[HSE06] Y₂HfO₃ (I4/mmm, no. 139): volume per atom = 13.2 Å³ per atom
[r2SCAN] Rh5Pt (P4/mmm): volume per atom = 14.0 Å³ per atom
[rev-vdW-DF2] PdO2F2 (P-1), at 2 GPa: volume per atom = 12.1 Å³ per atom
[r2SCAN] Ta₃Ni₄ (I4/mmm, no. 139): volume per atom = 13.7 Å³ per atom
[r2SCAN] TbPt₂Si (Pnma, no. 62): volume per atom = 17.5 Å³ per atom
[r2SCAN] BiSbTe₃ (P2₁/m, no. 11): volume per atom = 36.8 Å³ per atom
[PET-MAD-S 1.6 (machine-learned potential)] Na2ZnBr4 (Cmmm): volume per atom = 28.1 Å³ per atom; vs lab value: Na2ZnBr4 (Pnma): volume = 29.81 Å³/atom (diffraction)
[HSE06] Mn₁₁CrSe₁₂ (C2/m, no. 12): volume per atom = 20.2 Å³ per atom
[r²SCAN+rVV10] C23H29O4P (P1): volume per atom = 9.3 Å³ per atom
[r²SCAN+D3(BJ)] CuC₂N₃ (Cmcm, no. 63): volume per atom = 12.7 Å³ per atom
[r2SCAN] Mo7Ir (I4/mmm): volume per atom = 15.5 Å³ per atom
[r²SCAN+rVV10] Tl₃Mn₂PuSe₆ (C2/m, no. 12): volume per atom = 25.6 Å³ per atom
[LDA] Fe₄CoIn₂ (R-3m, no. 166): volume per atom = 12.8 Å³ per atom
[HSE06+D3] BeS (P-3m1): volume per atom = 15.8 Å³ per atom
[r²SCAN+rVV10] La₄AsTe₂Se (P2/m, no. 10): volume per atom = 31.2 Å³ per atom
[HSE06] M-Nb₂O₅ (I4/mmm, no. 139), +2% uniaxial strain along [110]: volume per atom = 14.2 Å³ per atom; vs lab value: unstrained Nb2O5 (I4/mmm): volume = 14.29 Å³/atom (diffraction)
[r2SCAN] LaNi₄As₃ (P4/mmm, no. 123): volume per atom = 15.9 Å³ per atom
[r²SCAN+rVV10] ErAcPdSe₃ (P2₁/m, no. 11): volume per atom = 24.6 Å³ per atom
[PBEsol] AuIn₂ (I4/mcm, no. 140): volume per atom = 21.7 Å³ per atom; vs lab value: AuIn2 (Fm-3m): volume = 22.91 Å³/atom (diffraction)
[SCAN] LaPtCu₄ (P-6m2, no. 187): volume per atom = 15.8 Å³ per atom
[r2SCAN] NiScF₇ (P2₁, no. 4): volume per atom = 11.5 Å³ per atom
[HSE06] AgBiW₂O₈ (C2/m, no. 12): volume per atom = 13.7 Å³ per atom
[r2SCAN] Ba6Ag2In (Immm): volume per atom = 44.5 Å³ per atom
[r2SCAN] WP (P-6m2, no. 187): volume per atom = 14.5 Å³ per atom; vs lab value: WP (Pnma): volume = 14.39 Å³/atom (diffraction)